## RbLaS2(0001) covered by PtCoO2(0001)
r2SCAN+rVV10 results
minimum interfacial distance: 2.75 Å
interface dipole: 5.48 eV

## AgPd<sub>7</sub>Se<sub>2</sub> (I4/mmm)
r2SCAN results
n(Pd 4d) per atom summed over filled states: 9.3
centroid of the occupied Pd 4d PDOS (E<sub>F</sub> = 0): -2.67 eV
n(Ag 4d) per atom summed over filled states: 9.9
centroid of the occupied Ag 4d PDOS (E<sub>F</sub> = 0): -4.07 eV
n(Se 4p) per atom summed over filled states: 4.2
centroid of the occupied Se 4p PDOS (E<sub>F</sub> = 0): -5.65 eV

## InZn<sub>2</sub>Pd<sub>4</sub>Ca (R-3m)
r2SCAN results
remark: elastically unstable
crystal density: 8.96 g/cc

## Co<sub>3</sub>Fe<sub>4</sub> (C2/m)
r2SCAN results
elastic modulus c<sub>44</sub>: 147 GPa
elastic modulus c<sub>55</sub>: 120 GPa
elastic modulus c<sub>66</sub>: 141 GPa
elastic modulus c<sub>15</sub>: 36.9 GPa
elastic modulus c<sub>25</sub>: 1.6 GPa
elastic modulus c<sub>35</sub>: -34.8 GPa

## Ir<sub>5</sub>Fe (Cmmm)
r2SCAN results
bulk modulus B: 327 GPa

## SnPbO<sub>3</sub> (R-3)
HSEsol+SOC results
atomic volume: 17.4 Å³ per atom
experiment: SnPbO3 (Fd-3m): volume 15.39 Å³/atom (diffraction)

## ScHCl (R-3m)
HSE06 + SOC results
intrinsic thermopower at room temperature: -29 μV/K
intrinsic thermopower at 600 K: -33 μV/K
intrinsic thermopower at 900 K: -33 μV/K

## willemite-II Si<sub>3</sub>N<sub>4</sub> (I-43d), (001) in-plane biaxial strain of +1%
PBEsol results
remark: doubtful
m<sub>h</sub>* (harmonic average over directions): 1.322 m_0

## InPtSr<sub>3</sub> (C2/m)
r2SCAN results
DOS at the Fermi level (SOC included): 0.53 per eV per atom

## amorphous Ti85Hf15 oxide
r2SCAN+rVV10 results
remark: a learned potential made the glass
volumetric mass density: 4.77 g/cc

## AlPt<sub>5</sub>Fe<sub>2</sub> (P4/mmm)
r2SCAN results
crystal density: 16.07 g/cc
decomposition energy (negative if stable): 42 meV per atom
cohesive energy of the solid: 5.65 eV atom⁻¹

## RuO<sub>2</sub>(100)/RbLaSe<sub>2</sub>(10-14) stack
r2SCAN+rVV10 results
minimum interfacial distance: 2.25 Å
interface dipole: 1.38 eV

## ScBiS<sub>3</sub> (P2<sub>1</sub>/m), absolute temperature 600 K
r2SCAN+rVV10 results
size of cubic forces relative to harmonic forces in per cent for classical thermal motion: 27
percentage of the inverse lifetime of heat-carrying phonons due to four-phonon collisions: 15
percentage of κ<sub>lat</sub> carried by phonon coherences: 17

## Cu<sub>3</sub>Cr (I4/mmm)
r2SCAN results
remark: not the ground state
mean density of states in a window of roughly ±0.2 eV centred on E<sub>F</sub>: 0.311 states/eV per atom
DOS spin polarization near E<sub>F</sub>: 5.94 %
highest spin moment of any atom: 3.629 Bohr magnetons

## Zn<sub>5</sub>PdY<sub>2</sub> (Cmcm)
r2SCAN results
mean Bader effective charge Q<sub>B</sub> of Y: 1.70 e
mean Bader effective charge Q<sub>B</sub> of Pd: -1.43 e
mean Bader effective charge Q<sub>B</sub> of Zn: -0.40 e

## OsSbAs (Pmn21)
r2SCAN results
electron effective mass along the b axis: 0.52 m_0
a-axis electron effective mass: 0.67 m_0
electron m* (∥ c): 1.7 m_0

## interface between Ru(0001) and ZnGa<sub>2</sub>O<sub>4</sub>(001) (spinel structure)
r2SCAN+rVV10 results
equilibrium interface separation d<sub>eq</sub>: 1.84 Å

## VCrSc<sub>2</sub>O<sub>6</sub> (R3)
r2SCAN+U results
largest magnetic moment from the spin density integrated over an atomic sphere: 2.42 Bohr magnetons

## scheelite-type CaSeO<sub>4</sub>, conduction electrons
HSE06 + SOC results
highest power factor normalised by the relaxation time at room temperature: 2.9 ×10¹⁰ W/(m K² s)
highest power factor normalised by the relaxation time at 600 K: 8.0 ×10¹⁰ W/(m K² s)
highest power factor normalised by the relaxation time at 900 K: 14 ×10¹⁰ W/(m K² s)

## monolayer HfS<sub>2</sub> supported on TaN(110)
r2SCAN+rVV10 results
unrelaxed work of adhesion: 1.692 J/m^2
interfacial separation d<sub>int</sub>: 2.197 Å
WF of the contact: 4.321 eV
vacuum level shift on adding the 2D layer: 0.680 eV

## usovite-type Fe<sub>2</sub>CoCaBa<sub>2</sub>F<sub>14</sub>
r2SCAN+U results
conduction-band density-of-states effective mass: 27 m_0
effective density of states at the conduction band edge at room temperature: 3.6e+21 cm^-3
spacing of the two lowest conduction bands in the spin channel of the CBM: 0.00 eV
energy distance to the bottom of the conduction band of opposite spin: 1.82 eV
density of states effective mass of holes: 23 m_0
effective density of states at the valence band edge at room temperature: 2.7e+21 cm^-3

## AlI<sub>3</sub>O<sub>9</sub> (P6<sub>3</sub>), absolute temperature 300 K
r2SCAN results
κ<sub>L</sub> ∥ a (within one 100 nm grain): 1.7 W/mK
lattice contribution to the thermal conductivity along b within one grain of size 100 nm: 1.7 W/mK
c-axis lattice thermal conductivity of a single 100 nm grain: 1.6 W/mK

## Sn<sub>2</sub>Al<sub>3</sub>IrLa<sub>3</sub> (P-62m)
r2SCAN results
⟨ε<sub>2</sub>^inter⟩ (800–2500 nm): 17

## Sc<sub>2</sub>O<sub>2</sub>S (P-3m1), (0001) in-plane biaxial strain of +3%
MACE-MPA-0+D3(BJ) (machine-learned potential) results
atomic volume: 13.9 Å³ per atom
experiment: unstrained Sc2O2S (P63/mmc): volume 13.43 Å³/atom (diffraction)